Within r2SCAN+rVV10, La4GeBiTe2 (space group P2/m) is found to have an interband ε2 (3 eV) of 8.9 and an interband ε2 (5 eV) of 9.5.
Within r2SCAN+rVV10, Ca3AsCl3 (space group Pm-3m) is found to have a vibrational free energy (50 K) of 28 meV/atom, a vibrational free energy (100 K) of 24 meV/atom, a vibrational free energy (200 K) of 4 meV/atom, a vibrational free energy (298 K) of -27 meV/atom, a vibrational free energy (600 K) of -166 meV/atom and a vibrational free energy (1000 K) of -410 meV/atom.
Within DFT (r2SCAN), the barium bismuth fluoride BaBi2F12 (space group P1) is found to have a r2SCAN gap without the coupling of 3.18 eV.
Within SevenNet-l3i5 (machine-learned potential), a neutral Ge-site vacancy (V(Ge)) (next to 3 Ir) in magnesium iridium palladium germanide Mg4IrPdGe2 (space group P-6m2) (32-atom supercell, referenced to the pure elements) is found to have a defect formation energy of 1.61 eV.
Zr4TiIn5 (space group P4/mmm) was studied in DFT (r2SCAN), where its electrons per atom (filled shells, Zr 4d) equals 3.1, its band centre from the Fermi level (filled shells, Zr 4d) equals -1.59 eV, its electrons per atom (filled shells, Ti 3d) equals 2.9, its band centre from the Fermi level (filled shells, Ti 3d) equals -1.62 eV, its electrons per atom (filled shells, In 5s) equals 1.1 and its band centre from the Fermi level (filled shells, In 5s) equals -6.22 eV.
Within r2SCANh, Mn2Mo3O8 (space group P63mc) is found to have a calculated band gap of 2.14 eV.
the strontium gallium oxide SrGa4O7 (space group C2/c) was studied in GW (G0W0@r2SCAN), where its calculated least direct gap equals 5.23 eV, its quasiparticle weight at valence top equals 0.77, its quasiparticle weight at conduction bottom equals 0.85, its calculated band gap with spin-orbit coupling equals 5.21 eV and its calculated least direct gap with spin-orbit coupling equals 5.23 eV.
AgCd3PS6 (space group Cc) was studied in DFT (r2SCAN), where its field gradient Vzz (Ag) equals 6.86 ×10²¹ V/m², its field gradient's asymmetry (Ag) equals 0.63, its field gradient Vzz (P) equals -0.53 ×10²¹ V/m² and its field gradient's asymmetry (P) equals 0.80.
NaMn6(P3O10)(P2O7)2 (space group P21/m) was studied in r2SCAN+U, where its mean Bader charge (Na) equals 0.92 e, its mean Bader charge (Mn) equals 1.62 e, its mean Bader charge (P) equals 3.89 e and its mean Bader charge (O) equals -1.58 e.
Within DFT (r2SCAN), intermetallic Sr2Au3 (space group R-3m) is found to have an absorption of a small sphere in water (400 to 700 nm) of 38 μm²/μm³ and an absorption of a small sphere in water (700 to 1350 nm) of 7.1 μm²/μm³.
a HfNi2Si2/Ge(110) Schottky contact was studied in DFT (r2SCAN), where its interface energy equals 1.29 J/m².
Within DFT (r2SCAN), KZrPO5 (space group C2/c) is found to have a lowest optical phonon at the zone centre (negative if imaginary) of 52.17 cm⁻¹, a mean electronic relative permittivity of 3.229 and a long-wavelength refractive index (mean over directions) of 1.797.
Within r2SCAN+rVV10, a film of cubic CdS(110) on Cu2SiS3(010) is found to have a work of separation of 0.49 J/m², a shortest distance across of 2.22 Å and an interface dipole of -0.48 eV.
the iridium sulfide IrS2 (space group Pnma) was studied in BLYP, where its lattice constant a equals 20.564 Å, its lattice constant b equals 3.666 Å and its lattice constant c equals 5.810 Å. When IrS2 (Pnma) is measured, a = 19.791, b = 3.567, c = 5.624 Å (diffraction, on the paper's own axes).
the silver neptunium iodide Ag2NpI6 (space group R3) was studied in r2SCAN+rVV10, where its calculated least direct gap equals 0.88 eV and its calculated band gap with spin-orbit coupling equals 0.81 eV.
A Ge-site vacancy (V(Ge)) in high-temperature GeS2 (site 4e, (x, y, z) = (0.34, 0.5, 0.7), μ limit with the lowest defect E_form) was studied in r2SCAN+rVV10 with HSE06 band edges (remark: further charges may be stable), where its formation energy with Fermi level at valence band top (charge +2) equals 0.18 eV, its formation energy with Fermi level at valence band top (charge +1) equals 1.02 eV, its formation energy with Fermi level at valence band top (charge 0) equals 2.07 eV, its formation energy with Fermi level at valence band top (charge -1) equals 4.46 eV, its formation energy with Fermi level at valence band top (charge -2) equals 6.69 eV and its formation energy with Fermi level at valence band top (charge -3) equals 10.33 eV.
Within r2SCAN+rVV10, the vanadium platinum selenide VPt4Se10 (space group C2/m) is found to have a calculated band gap of 0.00 eV.
Within DFT (r2SCAN), NiGaSn (space group F-43m) is found to have a permittivity at 633 nm (ε1) of 8.7 and a permittivity at 633 nm (ε2) of 14.
CsRbCaMgSb2 (space group Pmm2) (1 + 1 superlattice) was studied in hybrid DFT (HSE06), where its hole mass (harmonic mean over directions) equals 0.764 m_e.
Within DFT (r2SCAN), Ti4TaNb2 (space group P-1) is found to have an elastic constant (C24) of 1.9 GPa, an elastic constant (C25) of -0.5 GPa, an elastic constant (C26) of -3.1 GPa, an elastic constant (C34) of -2.3 GPa, an elastic constant (C35) of -5.0 GPa and an elastic constant (C36) of 5.2 GPa.
the potassium scandium protactinium selenide K2ScPaSe4 (space group P2/m) was studied in r2SCAN+rVV10, where its energy of formation equals -1.71 eV per atom.
Cr on La's site in amorphous La2O3 (mean over sites) was studied in hybrid DFT (HSE06) (remark: this method failed its lab check; a learned potential made the glass), where its transition level above valence band (+3/+2) equals 0.75 eV, its transition level below conduction band (+3/+2) equals 4.01 eV, its transition level above valence band (+2/+1) equals 1.49 eV, its transition level below conduction band (+2/+1) equals 3.27 eV, its transition level above valence band (+1/0) equals 2.28 eV and its transition level below conduction band (+1/0) equals 2.48 eV.
Within r2SCAN+rVV10, a film of LaGaO3(110) on BeO(0001)A is found to have a work of separation of 2.45 J/m², a shortest distance across of 1.50 Å and an interface dipole of 0.66 eV.
Within DFT (r2SCAN), PtInGa2 (space group Cmcm) is found to have an energy of formation of -0.43 eV per atom.